Within HSE06 hybrid DFT, C15 LaRh2 in Fd-3m, #227 is found to have a magnetic moment per atom of 0.00 Bohr magnetons per atom.
Within r2SCAN meta-GGA, trigonal Mo2AlSi3 in P3_112, #151 is found to have a magnetic moment per atom of 0.00 Bohr magnetons per atom.
A (001)-oriented slab of IrBiO4 (~7 Å thick, indexed on the ordered crystal's axes, outermost Bi replaced by Sb) was studied in DFT (PBEsol), where its magnetic moment per atom equals 0.03 Bohr magnetons per atom.
tetragonal Ba8SrO9 in I4/mmm, #139 was studied in HSE06 hybrid DFT, where its magnetic moment per atom equals 0.00 Bohr magnetons per atom.
trigonal K3Li2HgF8 in P-3m1, #164 was studied in r2SCAN meta-GGA, where its magnetic moment per atom equals 0.07 Bohr magnetons per atom.
triclinic Hg2ZnF8 in P-1, #2 was studied in r²SCAN+rVV10, where its magnetic moment per atom equals 0.00 Bohr magnetons per atom.
monoclinic C9H5N2NiS2 in C2/c, #15 was studied in r²SCAN+rVV10, where its magnetic moment per atom equals 0.00 Bohr magnetons per atom.
In experiments on KCoAsO4 (R-3), the saturation moment per atom is 0.3143 μB (powder, in a saturating field, 2 K, SQUID magnetisation). rhombohedral KCoAsO4 in R-3, #148 was studied in r²SCAN+U, where its magnetic moment per atom equals 0.00 Bohr magnetons per atom.
Within r²SCAN+rVV10, orthorhombic Cd3BeS4 in Pmn2_1, #31 is found to have a magnetic moment per atom of 0.00 Bohr magnetons per atom.
tetragonal Cd4MnS4Se in I-4, #82 (alternating spin-up and spin-down (110) planes) was studied in DFT (PBEsol), where its magnetic moment per atom equals 0.00 Bohr magnetons per atom.
Within r²SCAN+U, rhombohedral RbTl2V3F12 in R-3m, #166 is found to have a magnetic moment per atom of 0.33 Bohr magnetons per atom.
Within HSE06 hybrid DFT, triclinic AgMnF6 in P-1, #2 (remark: the magnetic order is undecided) is found to have a magnetic moment per atom of 0.25 Bohr magnetons per atom.
orthorhombic Cr2CoIr in Pmm2, #25 was studied in r2SCAN meta-GGA, where its magnetic moment per atom equals 0.00 Bohr magnetons per atom.
Within r2SCAN meta-GGA, triclinic V3S5 in P-1, #2 is found to have a magnetic moment per atom of 0.62 Bohr magnetons per atom.
Within DFT (PBEsol), YCd2ZnP3 in P63/mmc is found to have a magnetic moment per atom of 0.00 Bohr magnetons per atom.
Within vdW-DF2, bunsenite (NiO) (remark: in its own antiferromagnetic order) is found to have a magnetic moment per atom of 0.00 Bohr magnetons per atom.
Within r2SCAN meta-GGA, SnGe in F-43m is found to have a magnetic moment per atom of 0.00 Bohr magnetons per atom.
Within r²SCAN+rVV10, monoclinic K3TlNp2Te6 in C2/m, #12 is found to have a magnetic moment per atom of 0.00 Bohr magnetons per atom.
Within r2SCAN meta-GGA, hexagonal MnMoP2 in P6_3/mmc, #194 is found to have a magnetic moment per atom of 0.61 Bohr magnetons per atom.
Within r2SCAN meta-GGA, trigonal CaMgAlSiP in P3m1, #156 is found to have a magnetic moment per atom of 0.00 Bohr magnetons per atom.
LaCo in Cmcm was studied in optB86b-vdW, where its magnetic moment per atom equals 0.25 Bohr magnetons per atom.
Within r²SCAN+rVV10, triclinic Bi14PdBr16 in P-1, #2 is found to have a magnetic moment per atom of 0.00 Bohr magnetons per atom.
Within r2SCAN meta-GGA, trigonal Sc4Fe7Si in P-3m1, #164 is found to have a magnetic moment per atom of 0.00 Bohr magnetons per atom.
triclinic Bi2CuIrO6 in P-1, #2 was studied in r²SCAN+U, where its magnetic moment per atom equals 0.01 Bohr magnetons per atom.